PET-MAD-S 1.6+D3(BJ) (machine-learned potential) predicts that C9H8INO2S in P-1, triclinic (at a pressure of 3 GPa) has an average volume per atom of 10.2 Å^3/atom. Experiment gives C9H8INO2S (P-1) at ambient pressure a volume of 12.69 Å³/atom (298 K, diffraction). r2SCAN predicts that AgCuSbO4 in Imma, orthorhombic has a bandgap pressure coefficient αP of 10.1 meV/GPa, a computed band-gap deformation potential dE_g/d ln V of -1.18 eV, a computed logarithmic volume derivative of the minimum direct bandgap of -1.63 eV, a volume dependence of the magnetic moment, ∂ln m/∂ln V of 0.06 and a bulk modulus under hydrostatic loading of 117 GPa. r²SCAN+SOC gives Na3B7O12 in P-1, triclinic a valence-band spin-splitting energy of 0.00 meV, a VB spin-splitting coefficient α of 0.00 eV Å, a conduction-band spin splitting of 0.00 meV and a conduction-band spin-splitting constant α of 0.00 eV Å. r2SCAN predicts that intermetallic Co5CuAl6 in Cmmm, orthorhombic has a shortest Co–Al distance of 2.44 Å and a shortest Cu–Al distance of 2.51 Å. PBEsol on HSE06 bands+SOC predicts that holes in 2H-WTe2 in P63/mmc has a multivalley density of states effective mass (300 K) of 0.86 m_e, an effective density of states (300 K) of 2.0 ×10¹⁹ per cm³, a model-predicted Seebeck coefficient α at a doping level of 1e18 cm⁻³ and T = 300 K of 420 μV/K, a modeled maximum power factor at 300 K of 54 μW/(cm K²), a high-frequency dielectric constant ε∞ of 13.9 and a static dielectric constant of 14.7. r2SCAN predicts that Cd2Hg4Se5S in Cm, monoclinic (remark: doubtful: the gap is so narrow that the bands may be crossed or inverted) has a computed electronic band gap of 0.02 eV. HISS predicts that SrMg2H6 (strontium magnesium hydride) in P-31m, trigonal has a computed electronic band gap of 4.47 eV. PET-OMAD-S (machine-learned potential) predicts that Sn3Ge3SeS3Te2 in P1, triclinic (P1-ordered, unlike-pair fraction 50%) has a formation enthalpy of -0.28 eV per atom. r²SCAN+U gives NaBa4Mn2O9 (sodium barium manganese oxide) in P321, trigonal a magnetic moment per atom of 0.31 μB per atom. r2SCAN gives intermetallic La4IrCu3 in Pmm2, orthorhombic a shortest Cu–Cu distance of 2.64 Å, a shortest Ir–Cu distance of 2.79 Å, a shortest La–Ir distance of 2.90 Å and a shortest La–Cu distance of 2.99 Å. r2SCAN predicts that intermetallic Ta3W4Mo2 in P-3m1, trigonal has a DOS(EF) (with SOC) of 0.39 per eV per atom. r2SCAN predicts that Ba3YRhO6 in R-3c has an average volume per atom of 16.1 Å^3/atom. r2SCAN gives La2BiH3 (lanthanum bismuth hydride) in C2/m, monoclinic a distance to the convex hull of 11 meV per atom, a cohesive energy of 3.74 eV per atom, a ρ_calc of 7.00 g/cc and a formation enthalpy with spin-orbit coupling of -0.877 eV per atom. r²SCAN+U gives CrTiMoO6 (chromium titanium molybdenum oxide) in P4_2nm, tetragonal a bulk modulus B0 of 237 GPa. PBEsol gives Li2CaZnSb2 in P-4m2 (remark: doubtful) an average high-frequency dielectric constant of 12.07, an average lattice thermal conductivity at 300 K of 1.373 W/m·K, a κL perpendicular to c at 300 K of 1.518 W/m·K, a c-axis lattice thermal conductivity at 300 K of 1.083 W/m·K, an orientation-averaged phonon thermal conductivity at 300 K for isotopically pure material of 1.391 W/m·K and a long-wavelength refractive index n∞ averaged over polarisation directions of 3.474. r2SCAN gives intermetallic NbRu6Al5 in Immm, orthorhombic a formation enthalpy of -0.73 eV per atom. r²SCAN+rVV10 predicts that C12H8N2O5 in C2/c, monoclinic has a formation enthalpy of -0.11 eV per atom. SevenNet-l3i5 (machine-learned potential) gives Ba2Cd3Ag in R-3m a C44 of 10.62 GPa, a Poisson's ratio νH in the Hill approximation of 0.362, a longitudinal wave velocity of the polycrystalline aggregate of 2.345 km s⁻¹, a polycrystalline shear wave velocity of 1.090 km s⁻¹ and a Debye temperature from elastic constants of 116.9 K. r2SCAN gives the (201) facet of Ti6PtSb (titanium platinum antimonide) in Pm-3, cubic a surface energy γ of 1.96 J m⁻². r2SCAN gives Ag2CdSiS4 in Pmn21 an average volume per atom of 22.2 Å^3/atom. HSE06+SOC predicts that ScSbSe3 in R3m, rhombohedral has an intrinsic Scc(600 K) of 614 μV/K and an intrinsic Scc(900 K) of 479 μV/K. r2SCAN predicts that intermetallic ZrPd14Ag in P4/mmm, tetragonal has an EFG tensor eigenvalue Vzz for Zr of -2.12 ×10²¹ V/m², an asymmetry parameter η of the Zr EFG tensor of 0.00, a magnitude of CQ(Zr) of 9.03 MHz, a highest-frequency Zr NQR line of 2.71 MHz, an EFG tensor eigenvalue Vzz for Ag of 1.14 ×10²¹ V/m² and an asymmetry parameter η of the Ag EFG tensor of 0.00. r²SCAN shifted to the HSE06 gap predicts that La2YNpO8 (lanthanum yttrium neptunium oxide) in P2/m, monoclinic has a n∞ of 2.38, a high-frequency dielectric constant ε∞ of 5.64, a refractive index at a wavelength of 589 nm of 2.64, a zero-frequency electronic birefringence Δn(0) of 0.168, a birefringence at 589 nm of 0.181 and a threshold energy for direct absorption of 1 per micrometer of 2.28 eV. r2SCAN gives Cu12Al3Si (copper aluminum silicide) in P4/mmm, tetragonal a ρ_calc of 7.61 g/cc, an E_hull (compound itself excluded from the hull) of 14 meV per atom and a density of states at the Fermi level of 0.27 per eV per atom.